crystal & symmetry & case & theory & remark & result & experiment \\
\hline
Lu$_{2}$Ni$_{2}$In & P4/mbm, #127 & - & DFT (r2SCAN) & - & interband imaginary permittivity ε″ at 3 eV 11; interband imaginary permittivity ε″ at 5 eV 6.3 & - \\
C$_{17}$H$_{12}$BrClN$_{2}$O & P$\bar{1}$, #2 & - & r2SCAN+rVV10 & - & hull distance 318 meV per atom; cohesion energy 5.15 eV atom⁻¹; theoretical density 1.71 g/cm³ & - \\
Cu$_{2}$MgSnTe$_{4}$ & I$\bar{4}$, #82 & F$_{\mathrm{Te}}$ defect & r2SCAN+rVV10 with HSE06 band edges & further charges may be stable & (-1/+1) defect level above the top of the valence band 0.30 eV; (-1/+1) defect level below the bottom of the conduction band 0.42 eV & - \\
wurtzite-stannite Cu2CdGeS4 & Pmn21 & electrons & r2SCAN + SOC & The undoped crystal's own electrons and holes change the coefficient by 10 μV/K or more up to 10¹⁸ per cm³ at 900 K, and the second set's often at heavier doping and lower temperature too. Those values hang on the gap, and on giving electrons and holes the same relaxation time. r2SCAN usually makes a gap too narrow. HSE06 gives these bands a gap of 1.67 eV & Seebeck coefficient at 900 K and a carrier concentration of 1e+18 cm⁻³ -391 μV K⁻¹; Seebeck coefficient at 900 K and a carrier concentration of 1e+19 cm⁻³ -227 μV K⁻¹; Seebeck coefficient at 900 K and a carrier concentration of 1e+20 cm⁻³ -95 μV K⁻¹ & - \\
ScCo$_{2}$C & P6$_{2}$22, #180 & - & DFT (r2SCAN) & metallic, and in good metals electrons carry most of the heat & Pugh's ratio B/G 2.81; longitudinal sound velocity 6.60 km s⁻¹; shear wave velocity 3.24 km s⁻¹; average sound velocity 3.64 km s⁻¹; T$_{D}$ 482 K; theoretical minimum κ$_{L}$ 1.4 W m⁻¹ K⁻¹ & - \\
hafnium zirconate & Pc, #7 & Y$_{\mathrm{Hf}}$-Sc$_{\mathrm{Hf}}$ complex, alloy with ordered site occupancy & hybrid DFT (HSE06) & - & magnetic moment (q = 0) 0 Bohr magnetons; magnetic moment (q = -2) 0 Bohr magnetons & - \\
MgIn$_{12}$Ga$_{6}$ & R$\bar{3}$, #148 & - & DFT (r2SCAN) & - & density of electronic states at ε$_{F}$ 0.44 per eV per atom & - \\
La$_{5}$Si$_{3}$O & P6$_{3}$/mcm, #193 & - & DFT (r2SCAN) & - & d$_{NN}$(La–O) 2.65 Å; d$_{NN}$(La–Si) 3.10 Å & - \\
Pd$_{4}$AgAu$_{2}$ & C2, #5 & Imm2 ordering & DFT (r2SCAN) & - & theoretical density 13.75 g/cm³; avg. NN distance r$_{NN}$ 2.797 Å & - \\
In$_{6}$P$_{3}$NSb$_{2}$ & P3m1, #156 & - & MS2 & - & density of states within about 0.4 eV of the Fermi energy 0.098 states/eV per atom & - \\
Ca$_{2}$PtIrO$_{6}$ & P2$_{1}$/c, #14 & - & DFT (r2SCAN) & - & bulk modulus B 184 GPa & - \\
UNi2In & Fm-3m & - & hybrid DFT (HSE06) & - & theoretical bandgap energy 0.0 eV & band gap = 0 eV (MnCu2Al type, a metal, no gap) \\
IrCuIn4 & P4/mmm & - & DFT (r2SCAN) & - & atomic volume 21 Å³ per atom & - \\
manganese monotelluride & P4$_{2}$/mnm, #136 & - & DFT (r2SCAN) & not the ground state & maximum local spin moment 4.356 Bohr magnetons & MnTe (P63/mmc): ordered moment = 4.62 μB (single crystal, for Mn, 2 K, single-crystal neutron diffraction) \\
dicalcium stannide & Fm$\bar{3}$m, #225 & constrained to the Ca$_{2}$Ge lattice & optB86b-vdW & - & theoretical bandgap energy 0.5 eV & unstrained Ca2Sn (Pnma): band gap = 0.9 eV (298 K) \\
NiSi(210)/La(111) interface & - & - & r2SCAN+rVV10 & this method failed its lab check & work of separation (WoS) 3.26 J m⁻²; min(W$_{sep}$, 2γ_metal) 1.70 J m⁻²; Young's contact angle 0 deg & - \\
BaZrTe3 & Pnma & - & DFT (r2SCAN) & - & theoretical density 5.91 g/cm³; ΔE vs. competing phases 11 meV per atom; cohesion energy 4.38 eV atom⁻¹ & - \\
Sr3ScP3 & P21/c & Tb on Sr's site, site 4e at 0.31 0.74 0.79 & hybrid DFT (HSE06) & further charges may be stable; 4f levels left out & (0/+1) defect level above the top of the valence band 2.00 eV; (0/+1) defect level below the bottom of the conduction band 0.34 eV & - \\
Ag$_{3}$(AsF$_{6}$)I$_{2}$ & C2/m, #12 & - & r2SCAN+rVV10 & - & d$_{NN}$(As–F) 1.74 Å; d$_{NN}$(Ag–I) 2.67 Å & - \\
HfTi$_{2}$NbN$_{4}$ & P4mm, #99 & As$_{\mathrm{N}}$ defect (next to 1 Hf, 4 Nb and 1 Ti), on 1 of 16 sublattice sites & r2SCAN+SOC & - & density of states within about 0.4 eV of the Fermi energy 0.341 states/eV per atom & - \\
PbZnTe$_{2}$ & R3m, #160 & - & rVV10 & without LO-TO splitting & ω$_{max}$(Γ) 189 cm^-1 & - \\
C16H14N2O3 & P-1 & - & r2SCAN+rVV10 & - & electron density-of-states effective mass 17 m_e; conduction band effective density of states N$_{c}$ at 300 K 1.7e+21 cm^-3; splitting between the lowest and second-lowest conduction bands 0.07 eV; hole effective mass 13 m_e; hole density-of-states effective mass 15 m_e; effective valence band density of states (300 K) 1.5e+21 cm^-3 & - \\
Ba$_{2}$Ni$_{3}$Ga$_{5}$ & Ibam, #72 & - & DFT (r2SCAN) & - & unscreened free-carrier plasma energy ħω_p 2.90 eV; smallest principal value of unscreened ħω_p 2.09 eV; lowest-energy plasmon 11.60 eV; −Re(ε)/Im(ε) at a wavelength of 633 nm 0.32; solar absorptivity of the opaque material 41 %; daylight transmittance of a 10 nm film 33 % & - \\
Hf3Au4Al2 & C2/m & - & DFT (r2SCAN) & - & ρλ figure of merit along the worst transport axis 26.1 ×10⁻¹⁶ Ω m² & - \\